Laboratory data

Experiment gives Ba2F2Fe2OSe2 (I4/mmm, 18 atoms per cell, 293 K, X-ray diffraction) a volume of the unit cell of 343.5 Å³.

Experiment gives Yb3H8 (P-31m, 33 atoms per cell, diffraction) a volume of the unit cell of 313.4 Å³.

Experiment gives Pt2F6 (LiSbF6 type, R-3, hexagonal axes, 24 atoms per cell) a volume of the unit cell of 313 Å³.

Experiment gives CaCu3Pt4O12 (Im-3, 40 atoms per cell, diffraction) a volume of the unit cell of 420.1 Å³.

Experiments find that FeCu3S4 (I-42m, Z = 2, powder X-ray diffraction) has a volume of the unit cell of 289.4 Å³.

Experiments find that ThCr2Si2 (ThCr2Si2 type, I4/mmm, 10 atoms per cell, X-ray diffraction) has a volume of the unit cell of 172.9 Å³.

Experiments find that Ti5Te4 (I4/m, 18 atoms per cell, diffraction) has a volume of the unit cell of 389.7 Å³.

Experiments find that CeAl4 (D1_3, I4/mmm, Z = 2) has a volume of the unit cell of 192.9 Å³.

Experiment gives Mn4Si7 (tetragonal, P-4c2, 44 atoms per cell) a volume of the unit cell of 533.1 Å³.

Experiment gives BiCoO3 (tetragonal perovskite, P4mm, 5 atoms per cell, 298 K) a volume of the unit cell of 65.7 Å³.

Experiments find that SrRu2P2 (I4/mmm, Z = 2, diffraction) has a volume of the unit cell of 181.1 Å³.

Experiments find that GdZn (CsCl type, Pm-3m, 2 atoms per cell, powder, 302 K, X-ray diffraction) has a volume of the unit cell of 46.66 Å³.

Experiments find that La2CuBiS5 (Pnma, Z = 4, single crystal, single-crystal X-ray diffraction) has a volume of the unit cell of 812.5 Å³.

Experiments find that InSb (cubic, F-43m, Z = 4) has a volume of the unit cell of 271.9 Å³.

Experiments find that NaNbO3 (Pbcm, Z = 8, diffraction) has a volume of the unit cell of 475.6 Å³.

Experiments find that SrSi3Au (I4mm, Z = 2) has a volume of the unit cell of 193.4 Å³.

Experiment gives Zr5Sn3C (P63/mcm, Z = 2, diffraction) a volume of the unit cell of 356.7 Å³.

Experiments find that K2Ni2(SO4)3 (langbeinite, P213, Z = 4) has a volume of the unit cell of 952.2 Å³.

Experiment gives Cs4PbO4 (P21/c, Z = 4, diffraction) a volume of the unit cell of 958.9 Å³.

Experiments find that TlIO3 (trigonal, R3m, hexagonal axes, Z = 3) has a volume of the unit cell of 276.3 Å³.

Experiment gives H4C2SO (P21/c, Z = 4, 110 K, diffraction) a volume of the unit cell of 315.8 Å³.

Experiments find that K2Sn(AsS3)2 (P-3, 11 atoms per cell, single crystal, single-crystal X-ray diffraction) has a volume of the unit cell of 281.5 Å³.

Experiments find that UGa3 (Pm-3m, 4 atoms per cell, X-ray diffraction) has a volume of the unit cell of 77.09 Å³.

Experiment gives Ca4Al6O12(SO4) (yeelimite, cubic, I-43m, Z = 2, cubic subcell; superstructures reported) a volume of the unit cell of 770.3 Å³.

Experiments find that KCuPO4 (Pbca, 56 atoms per cell, diffraction) has a volume of the unit cell of 821.9 Å³.

Experiment gives PrMn2Si2 (ThCr2Si2 type, I4/mmm, 10 atoms per cell, powder, 293 K, neutron diffraction) a volume of the unit cell of 171.5 Å³.

Experiment gives USnRh (Fe2P type, P-62m, Z = 3, X-ray diffraction) a volume of the unit cell of 187.6 Å³.

Experiment gives ZrO2 (cubic fluorite, Fm-3m, Z = 4, high-temperature phase) a volume of the unit cell of 146.4 Å³.

Experiment gives RbPdAlF6 (Pnma, Z = 4, single crystal, single-crystal four-circle diffractometry) a volume of the unit cell of 521.8 Å³.

Experiments find that InN (hexagonal, P63mc, Z = 2) has a volume of the unit cell of 61.91 Å³.

Experiment gives Pr5Fe2B6 (R-3m, hexagonal axes, 39 atoms per cell, 298 K) a volume of the unit cell of 619.3 Å³.

Experiment gives EuAgAs (Ni2In type, P63/mmc, 6 atoms per cell, single crystal, X-ray diffraction) a volume of the unit cell of 143.2 Å³.